Calculated properties

chalcopyrite silver gallium telluride; QSGW with the vertex; quasiparticle band gap from QSGW including vertex corrections 1.63 eV; minimum direct band gap from QSGW with vertex corrections 1.63 eV; vs experiment: band gap 1.32 eV (chalcopyrite, 298 K, direct), band gap 1.15 eV